Computed values

intermetallic Li₂ScCd (Fm3̄m, no. 225) by DFT (r2SCAN) -> computed band-gap energy 0.0 eV
SnS containing 10^19.1 Ag atoms/cm³, grown at 300 °C and anion richness 1 (0 = anion-poor, 1 = anion-rich) by VASP (PBEsol with hybrid band edges) -> log₁₀ of the free-hole density nh in cm⁻³ 19.10, acceptor energy level 0.00140 eV, base-10 logarithm of the compensating charge per cubic centimeter 14.69, dopant supersaturation 0.165 eV
gallium aluminum phosphide GaAlP₂ (P3m1, no. 156), -2% strain applied along the [0001] axis by DFT-PBE -> strain energy per atom 4.245 meV atom⁻¹, σ (uniaxial, tension positive) -3.255 GPa
intermetallic Ba₂Rh₄GaSn (P3̄m1, no. 164) by r²SCAN+rVV10 -> ΔHf -0.5 eV per atom
MgMoTeO₆ (P2₁2₁2, no. 18) by r²SCAN+rVV10 -> V/N 13 Å³/atom [measured: volume = 13.12 Å³/atom (296 K, diffraction)]
γ-Ti₃O₅ (C2/c, no. 15) by r²SCAN+U -> density 4.26 g/cm3 [measured: density = 4.35 g/cm³ (γ, monoclinic, X-ray density)]
CaAl (Cmcm) by DFT (r2SCAN) -> average interband ε2 from 800 to 2500 nm 21.2, volume-normalized absorption cross-section of a small spherical particle in water, averaged over λ = 700–1350 nm 4.4 μm² per μm³, volume-normalized absorption cross-section of a small spherical particle in water, averaged over λ = 400–700 nm 29.3 μm² per μm³
potassium beryllium arsenide KBe₄As₃ (P4/mmm, no. 123) by DFT (r2SCAN) -> V/N 17 Å³/atom
SrHg(SCN)₄ (I222, no. 23), gap: HSE06, wavelength: 589, thickness: 500 by DFT (r2SCAN) -> computed Kane energy EP of the lowest direct interband transition 1.00 eV
NaBeSnF7 (P21/c) by r²SCAN+rVV10, under hydrostatic pressure -> hydrostatic bulk modulus 13 GPa
cubic antiperovskite Sr₃AsN by DFT-PBE -> density 4.37 g/cm3, cohesive energy 3.49 eV per atom
PSF3 (P21/c) by r²SCAN+D3 -> ΔHf -2.1 eV per atom
rubidium tantalum oxide RbTaO₃ (Pm3̄m, no. 221) by hybrid DFT (HSE06) -> computed band-gap energy 3.5 eV
intermetallic CsAg (Pm3̄m, no. 221) by DFT (r2SCAN) -> density 4.58 g/cm3, cohesive energy 1.67 eV per atom, density of states at the Fermi level 0.025 per eV per atom
Tl3F7 (C2/c) by r²SCAN+rVV10 -> incompressibility 33 GPa
BaZrTeO₆ (P312, no. 149) by DFT (r2SCAN) -> magnetic moment per atom 0.0 μ_B/atom
C (R3̄m, no. 166), ultrathin sheet, 2-layer slab by rVV10 (remark: doubtful: the cell's symmetry or starting geometry may have kept it from a lower structure) -> cleavage energy Ecl 0.5 J/m²
rock-salt ZrC by DFT-PBEsol -> ρ(300 K) 16 uOhm cm [measured: resistivity = 63.4 μΩ cm (293 K)]
magnesium indium fluoride MgInF₃ (R3̄, no. 148) by r²SCAN+rVV10 -> density 4.04 g/cm3, E_compound − E_competing phases 54 meV atom⁻¹, cohesive energy 4.45 eV per atom
cubic SrHfO3 (Pm-3m), neutral Hf vacancy, 40-atom cell, from the pure elements by DFT (LDA) (remark: doubtful: it includes the strain energy of another functional's geometry) -> formation energy E_f 17.6 eV
fluorite-type SrF₂, ε_biax = +0.75% in the (110) plane by PET-OMAD-S (machine-learned potential) -> V/N 16 Å³/atom [measured: unstrained SrF2 (Fm-3m): volume = 16.26 Å³/atom (diffraction)]
sodium aluminum iodide NaAlI₄ (P2₁2₁2₁, no. 19) by r²SCAN+rVV10 -> pressure derivative of the average refractive index (dn/dP) 90.79 10⁻³ per GPa, maximum stress-optic coefficient 42.07 per TPa, maximum acousto-optic figure of merit M2 for longitudinal waves 158.1 10⁻¹⁵ s³/kg, Brillouin figure (n⁷p²/ρv)_max 818.1 10⁻⁹ m² s/kg
TaMo2Pt (P42/mmc) by DFT (r2SCAN) -> density 14.68 g/cm3, average nearest-neighbor distance 2.585 Å, lattice parameter a 5.013 Å, c 5.112 Å, mean distance d_avg of the 14 nearest atoms from the Ta site 2.927 Å
BaCaF₂Cl₂ (P4mm, no. 99), -0.8% strain applied along the [001] axis by DFT (LDA) -> static k value 11
intermetallic BaMg₅Bi₄ (P3̄m1, no. 164) by DFT (r2SCAN) -> density 5.85 g/cm3, E_compound − E_competing phases 11 meV atom⁻¹, cohesive energy 2.52 eV per atom
NaC9 (Cmmm) by r²SCAN+rVV10 -> E_compound − E_competing phases 34 meV atom⁻¹, density of states at the Fermi level 0.20 per eV per atom
B2AsN (P-4m2) by DFT-PBEsol -> GH 175.5 GPa, E_Hill 410.1 GPa, highest phonon frequency at q = 0 for the cell used in the calculation 940.3 cm⁻¹, formation energy referenced to the F4̄3m phases of BN and BAs 714.3 meV atom⁻¹, Poisson's ratio (Voigt–Reuss–Hill average) 0.169, longitudinal wave velocity of the polycrystalline aggregate 9.522 km/s
intermetallic AuGa₂ (Fm3̄m, no. 225), +1.5% strain applied along the [001] axis by DFT-PBEsol -> V/N 19 Å³/atom [measured: unstrained AuGa2 (Fm-3m): volume = 18.57 Å³/atom (diffraction)]
Nb₂WCN₂ (P3m1, no. 156) by DFT-PBEsol -> ΔHf -0.9 eV per atom
calcium niobium oxide Ca₂Nb₂O₇ (Pna2₁, no. 33) by DFT (r2SCAN) -> magnetic moment per atom 0.0 μ_B/atom
intermetallic Ni₃Pt (R3̄m, no. 166) by DFT (r2SCAN) -> ΔHf -0.1 eV per atom
Sc3AsSe3 (Pm-3m) by hybrid DFT (HSE06) -> computed band-gap energy 0.2 eV